Simulation summary

Ag1 O6 Pb3 [#12] | r2SCAN | formation energy per atom -0.74 eV/atom
As2 Ga3 P1 [#119] | PBEsol | formation energy per atom -0.34 eV/atom
N4 Ta3 [#11] | PBE | magnetic moment 0.00 Bohr magnetons per atom
Bi1 K1 Te2 [#166] | HSE06 | formation energy per atom -0.68 eV/atom
wurtzite magnesium selenide, +2% biaxial strain in (0001), no Poisson relaxation | PBE | directional harmonic mean hole mass ⟨1/m_h*⟩⁻¹ 0.490 m0 | strain energy E_s 7.350 meV per atom | mean in-plane stress (negative in compression) 1.944 GPa
Ti₂O₃ (titanium(III) oxide) [#15] | a test of r2SCAN+U's magnetic order (no splitting calculated) | average altermagnetic splitting ⟨ΔE⟩ from HSE06 0.000 eV
B2 N1 P1 [#115], uniaxial strain ∥ [001]: -1% | GW (G0W0@PBEsol) | calculated band gap 1.27 eV
α-bismuth ferrite | PBE | maximum local magnetic moment 3.48 μB | J_s 0.00 T | energy by which FM order is favored over the best competing order -362 meV per magnetic atom [experimental value: ordered moment 3.9 μB (for Fe, give or take 0.2, including the spin that spreads onto neighbouring oxygen, at 5 K, by inelastic neutron scattering, on a single crystal); BiFeO3 (rhombohedral R3c): saturation magnetisation 0.0149 T (film, 298 K, weak ferromagnetism, maximum field 30 kOe, substrate contribution subtracted, magnetic hysteresis loop)]
Ba1 O6 Sr1 Zr2 [#121] | r2SCAN | formation energy per atom -3.58 eV/atom
Hf2V3Os [R-3m] | anisotropic Eliashberg theory in PBEsol | anisotropic Eliashberg T_c 0.0 K
Ca1 H8 Os1 [#89] | r2SCAN | magnetic moment 0.00 Bohr magnetons per atom
spinel Lu₂CdSe₄, +1.5% (110) biaxial strain | PBEsol | directional harmonic mean hole mass ⟨1/m_h*⟩⁻¹ 0.269 m0 | strain energy E_s 3.309 meV per atom | mean in-plane stress (negative in compression) 1.386 GPa
kotulskite (palladium monotelluride) | PBE | theoretical density 8.80 g/cc | ΔE vs. competing phases -17 meV per atom | crystal binding energy relative to isolated atoms 3.41 eV/atom | Fermi-level density of states 0.54 per eV per atom [experimental value: density 9.18 g/cm³ (kotulskite, nickeline type), cohesive energy 3.24 eV per atom (heats of formation)]
Al2 Nb1 Ru3 [#65], neutral Ru-on-Nb antisite (Ru_Nb), 24-atom supercell, elemental reference states | PBEsol | E_form 2.28 eV
BiPO4 [I41/amd] | r2SCAN | formation energy per atom -2.06 eV/atom [experimental value: BiPO4 (monoclinic, P21/c): formation enthalpy -1173 kJ/mol]
Lu1 Na1 Si1 [#216] | GW (G0W0@r2SCAN) | calculated band gap 1.19 eV
Cd2 S4 Sn1 [#74], compare: mixture | LDA against the same mixture | LDA energy relative to the mixture of competing phases 31 meV per atom
ZrAs₂ (zirconium diarsenide) [#129], wavelength: 633, thickness: 10 | r2SCAN | minimum plasma energy over polarizations 2.46 eV | R(633 nm) 57 % | plasmonic quality factor −ε_1/ε_2 at 633 nm 0.00 | L* 79 | red–green coordinate a* -1 | b* color value (+ yellow, − blue) 3
Au4 K3 Te4 [#187], spin-unpolarized | r2SCAN+rVV10 | bulk modulus K 32 GPa
MnVO4 [I-4m2] | r2SCAN+U | theoretical density 4.40 g/cc | Fermi-level density of states 0.185 per eV per atom
ordered Hf₀.₅Ti₀.₅F₄ [#38] | rev-vdW-DF2 | cell volume per atom 12.8 Å³/atom
Ba1 Te2 Y1 [#194] | PBEsol | calculated band gap 0.00 eV
C2 Pt1 Rb2 [#164], +1.5% (0001) biaxial strain | PET-OMat-S (machine-learned potential) | strain energy E_s 2.041 meV per atom | mean in-plane stress (negative in compression) 0.775 GPa
Bi1 La1 N1 Th1 [#129] | r2SCAN | magnetic moment 0.00 Bohr magnetons per atom
Dy1 Ga3 Ge3 [#146] | r2SCAN | theoretical density 6.27 g/cc | ΔE vs. competing phases 27 meV per atom | Fermi-level density of states 0.03 per eV per atom
RbNb2MoRe3Te6 [Pm] | r2SCAN | cell volume per atom 30.4 Å³/atom
A15 Zr₃Au [#223] | r2SCAN | theoretical density 9.35 g/cc | ΔE vs. competing phases -37 meV per atom | crystal binding energy relative to isolated atoms 5.50 eV/atom | Fermi-level density of states 0.92 per eV per atom
Cu1 Eu1 S3 Tm1 [#63] | r2SCAN | theoretical density 6.43 g/cc | ΔE vs. competing phases -18 meV per atom
As2 Ni1 Sc1 [#164] | r2SCAN | theoretical density 6.16 g/cc | ΔE vs. competing phases 156 meV per atom | crystal binding energy relative to isolated atoms 4.39 eV/atom | Fermi-level density of states 0.62 per eV per atom
Hg1 Na2 O2 [#139] | r2SCAN | cell volume per atom 15.3 Å³/atom [experimental value: volume 15.49 Å³/atom (diffraction)]
BaSrNb2O6 [R-3m], on the lattice of BaSrTi2O6 | MACE-MPA-0 (machine-learned potential) | frequency of the lowest Γ-point optical mode (negative values denote imaginary frequencies) -107.4 cm⁻¹
Au1 K2 Sb1 [#194] | HSE06 | calculated band gap 0.00 eV